Ba2CuO3 [Immm, orthorhombic] was studied in PBEsol+DMFT, where its electronic specific heat coefficient equals 1.968 mJ/(mol K²).
Within r2SCAN+rVV10, LiSn2Br6 [Pnnm] is found to have a distance to the convex hull of 72 meV per atom, a cohesive energy E_c of 2.89 eV atom⁻¹, a N(E_F) of 0.32 per eV per atom, a γ_bare of 6.75 mJ/(mol K²), a crystal density of 4.36 g cm⁻³ and a formation enthalpy with spin-orbit coupling of -0.941 eV atom⁻¹.
Within r²SCAN, CaIr4Sb12 [Im-3, cubic] is found to have a distance to the convex hull of 73 meV per atom, a cohesive energy E_c of 4.01 eV atom⁻¹, a N(E_F) of 0.25 per eV per atom, a γ_bare of 10.0 mJ/(mol K²), a crystal density of 9.07 g cm⁻³ and a formation enthalpy with spin-orbit coupling of -0.407 eV atom⁻¹.
Within r²SCAN, Y2Ge [P-62m, hexagonal] is found to have a distance to the convex hull of 38 meV per atom, a cohesive energy E_c of 4.83 eV atom⁻¹, a N(E_F) of 0.32 per eV per atom, a γ_bare of 2.28 mJ/(mol K²) and a crystal density of 5.36 g cm⁻³.
Within r²SCAN, BaBr2·2H2O [C2/c, monoclinic] is found to have a vibrational contribution to the entropy at 50 K of 36.9 J/(mol K), a vibrational contribution to the entropy at 100 K of 89.1 J/(mol K), a vibrational contribution to the entropy at 200 K of 167.4 J/(mol K), a vibrational contribution to the entropy at 298 K of 222.3 J/(mol K), a vibrational contribution to the entropy at 600 K of 333.9 J/(mol K) and a vibrational contribution to the entropy at 1000 K of 425.7 J/(mol K). In the lab, it shows a standard entropy of 226 J/(mol K) for BaBr2(H2O)2 (298 K).
Within r²SCAN, CaLaPdAu [F-43m, cubic] is found to have a distance to the convex hull of 50 meV per atom, a cohesive energy E_c of 4.18 eV atom⁻¹, a N(E_F) of 0.61 per eV per atom, a γ_bare of 5.76 mJ/(mol K²), a crystal density of 8.26 g cm⁻³ and a formation enthalpy with spin-orbit coupling of -0.802 eV atom⁻¹.
Within PBEsol+DMFT at 600 K with a fixed double counting, paramagnetic, PdTe2 [Pa-3, cubic] (double counting: fixed, bands: pbesol, kelvin: 600) is found to have a DMFT bandgap E_g in the PM phase of 0.0 eV, a DMFT mass enhancement of 1.00, a Sommerfeld parameter γ per f.u. in dynamical mean-field theory (DMFT) of 4.5 mJ/(mol K²), a maximum single-axis long-lived local moment of the paramagnetic phase from DMFT of 0.05 μB and a maximum DMFT instantaneous local moment √⟨m_z²⟩ of 0.79 μB. When PdTe2 (P-3m1) is measured, the band gap is 0 eV (a metal, no gap) and the Sommerfeld coefficient is 6 mJ/(mol K²) (from 0.4 to 3 K, from the normal state's heat capacity, on a single crystal).
SrRuAl2 [Cmcm, orthorhombic] (with the lattice vectors of SrNiAl2) was studied in PBEsol+DMFT, where its electronic specific heat coefficient equals 6.136 mJ/(mol K²).
Within r²SCAN, La2MgZn6 [P-3m1, trigonal] is found to have a distance to the convex hull of 74 meV per atom, a cohesive energy E_c of 2.33 eV atom⁻¹, a N(E_F) of 0.67 per eV per atom, a γ_bare of 14.31 mJ/(mol K²) and a crystal density of 6.23 g cm⁻³.
amorphous Zr58N34Pd8 was studied in r²SCAN (remark: a learned potential made the glass; some cells are partly ordered), where its N(E_F) equals 0.50 per eV per atom and its Sommerfeld constant from the bare density of states equals 1.4 ×10⁻⁴ k_B/K per atom.
LaAuAl3 [I4mm, tetragonal] was studied in r²SCAN, where its distance to the convex hull equals 0.0 meV per atom, its cohesive energy E_c equals 4.35 eV atom⁻¹, its N(E_F) equals 0.24 per eV per atom, its γ_bare equals 2.80 mJ/(mol K²), its crystal density equals 6.64 g cm⁻³ and its formation enthalpy with spin-orbit coupling equals -0.743 eV atom⁻¹. Measurements on it find a Sommerfeld coefficient of 3.24 mJ/(mol K²) (from the heat capacity, on a polycrystal).
Within r²SCAN, amorphous W76Al24 (remark: a learned potential made the glass; some cells are partly ordered) is found to have a lattice vibrational entropy at 300 K of 4.10 k_B per atom and a vibrational zero-point energy of 32.6 meV per atom.